Simulation summary

a learned potential, on a structure that the potential relaxed and DFT didn't predicts that tetragonal NiTa3H4 in No. 75 has a MLIP-relaxed volume (no DFT relaxation) of 9.15 Å^3/atom, an E_f (MLIP energy and geometry, not DFT-relaxed) of -0.086 eV atom⁻¹ and a ML-potential decomposition energy (negative if stable, structure relaxed by the potential and not by DFT) of 104 meV atom⁻¹.
a learned potential, on a structure that the potential relaxed and DFT didn't predicts that monoclinic AlMgLaCaO5 in No. 5 has a MLIP-relaxed volume (no DFT relaxation) of 12.61 Å^3/atom, an E_f (MLIP energy and geometry, not DFT-relaxed) of -3.396 eV atom⁻¹ and a ML-potential decomposition energy (negative if stable, structure relaxed by the potential and not by DFT) of 120 meV atom⁻¹.
Experiment gives InBi (P4/nmm) a volume of 29.88 Å³/atom (diffraction). a learned potential, on a structure that the potential relaxed and DFT didn't gives orthorhombic indium monobismuthide (InBi) in No. 58 a MLIP-relaxed volume (no DFT relaxation) of 35.02 Å^3/atom, an E_f (MLIP energy and geometry, not DFT-relaxed) of 0.040 eV atom⁻¹ and a ML-potential decomposition energy (negative if stable, structure relaxed by the potential and not by DFT) of 54 meV atom⁻¹.
a learned potential, on a structure that the potential relaxed and DFT didn't predicts that MnHf2N2 in P4/nmm has a MLIP-relaxed volume (no DFT relaxation) of 11.99 Å^3/atom, an E_f (MLIP energy and geometry, not DFT-relaxed) of -1.455 eV atom⁻¹ and a ML-potential decomposition energy (negative if stable, structure relaxed by the potential and not by DFT) of 70 meV atom⁻¹.